We ran HSE06 hybrid DFT on La2SeS2 (P-3m1, no. 164) and found that its optical permittivity ε_opt is 6.09, its index of refraction is 2.47, its birefringence Δn is 0.033, its optical reflectivity at photon energies below Eg is 0.179 and its electronic polarizability is 20.9 Å³ per formula unit.

We ran HSE06 hybrid DFT on In2Se2S (I4_1md, no. 109) and found that its optical permittivity ε_opt is 4.78, its index of refraction is 2.19, its birefringence Δn is 0.037, its optical reflectivity at photon energies below Eg is 0.138 and its electronic polarizability is 21.9 Å³ per formula unit.

When In5P3S3 (Pmm2, no. 25) is calculated with HSE06 hybrid DFT, the optical permittivity ε_opt is 6.85, the index of refraction is 2.62, the birefringence Δn is 0.050, the optical reflectivity at photon energies below Eg is 0.200 and the electronic polarizability is 45.5 Å³ per formula unit.

We ran r2SCAN meta-GGA on Ba2PdHfO6 (Fm-3m) and found that its optical permittivity ε_opt is 6.43, its lattice contribution to the static dielectric constant is 16.7, its index of refraction is 2.53, its birefringence Δn is 0.000, its optical reflectivity at photon energies below Eg is 0.189 and its electronic polarizability is 20.9 Å³ per formula unit.

We ran HSE06 hybrid DFT on KGd2CuS4 (Cmcm) and found that its optical permittivity ε_opt is 5.44, its index of refraction is 2.33, its birefringence Δn is 0.185, its optical reflectivity at photon energies below Eg is 0.160 and its electronic polarizability is 26.6 Å³ per formula unit.

We ran HSE06, on the structure from r²SCAN+U on Mn2FeTaO6 (manganese iron tantalum oxide) (R3, no. 146) and found that its optical permittivity ε_opt is 5.03.

When half-Heusler YPdSb is calculated with HSE06 hybrid DFT, the optical permittivity ε_opt is 14.5, the index of refraction is 3.80, the birefringence Δn is 0.000, the optical reflectivity at photon energies below Eg is 0.340 and the electronic polarizability is 13.9 Å³ per formula unit.

We ran r2SCAN meta-GGA on copper diphosphide (P2_1/c, no. 14) and found that its optical permittivity ε_opt is 14.5, its lattice contribution to the static dielectric constant is 0.39, its index of refraction is 3.81, its birefringence Δn is 0.157, its optical reflectivity at photon energies below Eg is 0.341 and its electronic polarizability is 9.36 Å³ per formula unit. Measurements on CuP2 (monoclinic, P21/c) find an electronic permittivity of 10.5 (film, 300 K, spectroscopic ellipsometry).

We ran HSE06 hybrid DFT on BaCu2ZrS4 (barium copper zirconium sulfide) (I222, no. 23) and found that its optical permittivity ε_opt is 5.62, its index of refraction is 2.37, its birefringence Δn is 0.132, its optical reflectivity at photon energies below Eg is 0.165 and its electronic polarizability is 28.0 Å³ per formula unit.

When BaCaGeSe4 (P2_1/m, no. 11) is calculated with HSE06 hybrid DFT, the optical permittivity ε_opt is 5.44, the index of refraction is 2.33, the birefringence Δn is 0.051, the optical reflectivity at photon energies below Eg is 0.160 and the electronic polarizability is 28.3 Å³ per formula unit.

We ran HSE06 hybrid DFT on Sr2LaPtO6 (strontium lanthanum platinum oxide) (P2_1/c, no. 14) and found that its optical permittivity ε_opt is 5.99, its index of refraction is 2.45, its birefringence Δn is 0.302, its optical reflectivity at photon energies below Eg is 0.176 and its electronic polarizability is 22.1 Å³ per formula unit.

We ran r²SCAN and r²SCAN+rVV10 on RbPbI3 (Pnma) and found that its optical permittivity ε_opt is 4.60, its lattice contribution to the static dielectric constant is 7.61, its index of refraction is 2.15, its birefringence Δn is 0.147, its optical reflectivity at photon energies below Eg is 0.133 and its electronic polarizability is 27.6 Å³ per formula unit. As measured, RbPbI3 (Pnma) has an electronic permittivity of 4.82 (film, refractive index from interference).

We ran r²SCAN and HSE06 on Y3RuO6 (R-3) and found that its optical permittivity ε_opt is 4.61, its lattice contribution to the static dielectric constant is 10.6, its index of refraction is 2.15, its birefringence Δn is 0.148, its optical reflectivity at photon energies below Eg is 0.133 and its electronic polarizability is 17.0 Å³ per formula unit.

We ran HSE06 hybrid DFT on P2Se2O9 (Cc, no. 9) and found that its optical permittivity ε_opt is 3.78, its index of refraction is 1.95, its birefringence Δn is 0.150, its optical reflectivity at photon energies below Eg is 0.103 and its electronic polarizability is 17.8 Å³ per formula unit.

When Sn(SO4)2·2H2O (P2_1/c, no. 14) is calculated with HSE06 hybrid DFT, the optical permittivity ε_opt is 2.55, the index of refraction is 1.60, the birefringence Δn is 0.042, the optical reflectivity at photon energies below Eg is 0.053 and the electronic polarizability is 14.5 Å³ per formula unit.

We ran HSE06 hybrid DFT on AgFeSi2O6 (C2/c, no. 15) and found that its optical permittivity ε_opt is 3.56, its index of refraction is 1.89, its birefringence Δn is 0.036, its optical reflectivity at photon energies below Eg is 0.094 and its electronic polarizability is 12.2 Å³ per formula unit.

We ran HSE06 hybrid DFT on calcium hafnium oxide (P4mm, no. 99) and found that its optical permittivity ε_opt is 3.67, its index of refraction is 1.92, its birefringence Δn is 0.026, its optical reflectivity at photon energies below Eg is 0.099 and its electronic polarizability is 7.78 Å³ per formula unit.

When YAlTe3 (yttrium aluminum telluride) (Ama2, no. 40) is calculated with r²SCAN and r²SCAN+rVV10, the optical permittivity ε_opt is 6.66, the lattice contribution to the static dielectric constant is 3.67, the index of refraction is 2.58, the birefringence Δn is 0.392, the optical reflectivity at photon energies below Eg is 0.195 and the electronic polarizability is 28.2 Å³ per formula unit.

We ran HSE06 hybrid DFT on MnSb2F8 (C2/m, no. 12) and found that its optical permittivity ε_opt is 2.70, its index of refraction is 1.64, its birefringence Δn is 0.085, its optical reflectivity at photon energies below Eg is 0.059 and its electronic polarizability is 13.9 Å³ per formula unit.

When CaPb3Se4 (calcium lead selenide) (Cmmm, no. 65) is calculated with HSEsol, the optical permittivity ε_opt is 12.41, the lowest Γ-point optical vibrational wavenumber is 40 cm-1 and the frequency of the highest optical mode at the Γ point (LO–TO splitting included) is 204 cm-1.

We ran HSE06 hybrid DFT on SrAl2As2 (strontium aluminum arsenide) (R-3m, no. 166) and found that its optical permittivity ε_opt is 9.55, its index of refraction is 3.09, its birefringence Δn is 0.075, its optical reflectivity at photon energies below Eg is 0.261 and its electronic polarizability is 21.7 Å³ per formula unit.

We ran HSE06 hybrid DFT on K2PaF7 (C2/c) and found that its optical permittivity ε_opt is 2.27, its index of refraction is 1.51, its birefringence Δn is 0.021, its optical reflectivity at photon energies below Eg is 0.041 and its electronic polarizability is 10.8 Å³ per formula unit.

When Y4GeO8 (Pnma) is calculated with r2SCAN meta-GGA, the optical permittivity ε_opt is 3.76, the lattice contribution to the static dielectric constant is 9.59, the index of refraction is 1.94, the birefringence Δn is 0.064, the optical reflectivity at photon energies below Eg is 0.102 and the electronic polarizability is 20.1 Å³ per formula unit. Measurements on Y4GeO8 (phase not stated) find a refractive index of 1.887.

When La2N2S (C2/c, no. 15) is calculated with HSE06 hybrid DFT, the optical permittivity ε_opt is 7.74, the index of refraction is 2.78, the birefringence Δn is 0.181, the optical reflectivity at photon energies below Eg is 0.222 and the electronic polarizability is 15.8 Å³ per formula unit.